crystal	space group	case	experiment	theory	remark	result
cubic Dy2O3	-	Zr(Dy) center, Wyckoff position 8a at (0, 0, 0), chemical potentials most favourable to the defect	-	r2SCAN with HSE06 band edges	further charges may be stable	formation energy with Fermi level at valence band top (charge +1) -4.21 eV; formation energy with Fermi level at valence band top (charge -1) 6.09 eV
LaO	Fddd	-	-	r2SCAN+rVV10	-	cohesive energy 6.60 eV/atom; density 5.14 g/cm³
GaAlPSb	Pmm2	-	-	PBEsol	-	transverse speed of sound in a polycrystal 2.957 km/s; elastic Debye temperature 337.9 K
La6RhSn2	P-62m	-	-	r2SCAN	-	energy of formation -0.68 eV/atom
TiV4W	F-43m	-1% biaxial strain in the (001) plane	-	r2SCAN	-	lowest optical phonon at the zone centre (negative if imaginary) 125.2 cm⁻¹
C8H5NO8U	C2/c	-	-	r2SCAN+rVV10	-	energy above hull 162 meV/atom; cohesive energy 5.67 eV/atom; density 3.14 g/cm³; formation energy with spin-orbit coupling -1.023 eV/atom
Cu2MnSnTe2S2	C2	-	-	r2SCAN	-	mean Bader charge (Cu) 0.40 e; mean Bader charge (Mn) 1.08 e; mean Bader charge (Sn) 1.10 e; mean Bader charge (Te) -0.54 e; mean Bader charge (S) -0.95 e
Pd5Si	C2/m	-	-	r2SCAN	-	elastic constant (C44) 68.6 GPa; elastic constant (C55) 44.4 GPa; elastic constant (C66) 32.2 GPa; elastic constant (C15) 28.1 GPa; elastic constant (C25) 3.0 GPa; elastic constant (C35) -33.7 GPa
Rb2MgCdF6	Fm-3m	-	-	r2SCAN	-	bulk over shear modulus 1.95; longitudinal sound speed 5.07 km/s; transverse sound speed 2.80 km/s; mean sound speed 3.12 km/s; Debye temperature 376 K; minimum lattice thermal conductivity 0.97 W/(m K)
o'-P2O5	-	T/K = 300	-	r2SCAN+rVV10	-	frequency below which heat is carried (50%) 94 cm-1; frequency below which heat is carried (90%) 385 cm-1
CsTmP4O12·6H2O	C2/c	-	-	r2SCAN	-	elastic constant (C46) 2.3 GPa
CaRh2	Fd-3m	-	electron–phonon coupling constant 0.63 (polycrystal, by McMillan's formula, McMillan equation)	linear response in PBEsol	-	electron-phonon coupling λ 1.57
CsK2IrO2	Pnnm	-	-	r2SCAN+rVV10	-	electron mass (along b) 14 m_e; electron mass (along a) 18 m_e; electron mass (along c) 23 m_e
SrBi2ZrO6	R3	at 4 GPa	-	r2SCAN	-	static permittivity 35.5
MgYNO	P4/mmm	-	-	PBEsol	doubtful: two programs disagree under PBEsol	lowest optical phonon at the zone centre (negative if imaginary) -58.54 cm⁻¹
hexagonal Nb2GaC (0001) on a 6H SiC (0001)B substrate	-	-	-	r2SCAN+rVV10	-	shortest distance across 2.38 Å; interface dipole -0.25 eV
Na2Ca4Ni3ScO12	C2	-	-	r2SCAN	-	density 4.12 g/cm³
Li2CaTa2O7	Cmcm	-	-	r2SCAN	-	field gradient Vzz (Li) -0.128 ×10²¹ V/m²; field gradient's asymmetry (Li) 0.08; quadrupole coupling size (Li) 0.124 MHz; highest NQR line (Li) 0.062 MHz; field gradient Vzz (Ca) -3.04 ×10²¹ V/m²; field gradient's asymmetry (Ca) 0.40
Ni5Sn	C2/m	ISPIN = 1	-	r2SCAN	-	density of states within about 0.4 eV of the Fermi level 1.416 states/eV per atom; energy relative to the ferromagnetic start 10.90 meV per Ni atom
Dy2Pt9Ge3	C2/c	-	-	r2SCAN	-	mean Bader charge (Dy) 1.78 e; mean Bader charge (Pt) -0.63 e; mean Bader charge (Ge) 0.70 e
AlSb (001) contacted by NbSi2	-	-	-	r2SCAN	-	interface energy 1.56 J/m²
La3Ag8Al3	C2/m	-	-	r2SCAN	-	absorption of a small sphere in water (400 to 700 nm) 24 μm²/μm³; absorption of a small sphere in water (700 to 1350 nm) 5.4 μm²/μm³
glassy ZrO2	-	holes trapped by the film itself, arithmetic mean over sites	-	HSE06	this method missed its lab check; a learned potential made the glass	vertical level above valence band (charge +1 to 0) 2.56 eV; vertical level below conduction band (charge +1 to 0) 2.65 eV
La2MnNiSi4	Amm2	-	-	r2SCAN	-	mean Bader basin volume (La) 21.3 Å³; mean Bader basin volume (Mn) 13.3 Å³; mean Bader basin volume (Ni) 15.0 Å³; mean Bader basin volume (Si) 19.9 Å³
CuIn4AlSe8	P-42m	T/K = 600	-	r2SCAN+rVV10	-	cubic forces at classical thermal displacements percent of harmonic 28; four phonon percent of heat carrying phonons scattering 29; tunnelling percent of conductivity 11
Bi3Te	Pmmm	-	-	LDA	-	net moment 0.00 μB/atom
La5AlS4	I4/m	-	-	r2SCAN+rVV10	-	interband ε2 (0.5 eV) 42; interband ε2 (0.75 eV) 24; interband ε2 (1 eV) 25; interband ε2 (1.25 eV) 17; interband ε2 (1.5 eV) 11; interband ε2 (2 eV) 7.1
Y2Cr2S5	P-1	-	-	r2SCAN+rVV10	-	computed band gap 0.40 eV
Hf2GaSb3	P-4m2	-	-	rev-vdW-DF2	-	net moment 0.00 μB/atom
La4RuCu	C2/c	-	-	r2SCAN	-	permittivity at 633 nm (ε1) -5.5; permittivity at 633 nm (ε2) 19
Hf2S	P6_3/mmc	(0001) biaxial strain, ε = -0.75%	-	PBEsol	-	energy relative to the unstrained cell 1.683 meV/atom; mean in-plane stress, positive in tension -1.727 GPa
LiLa2Te4	P2_1/m	-	-	r2SCAN+rVV10	-	computed band gap with spin-orbit coupling 0.00 eV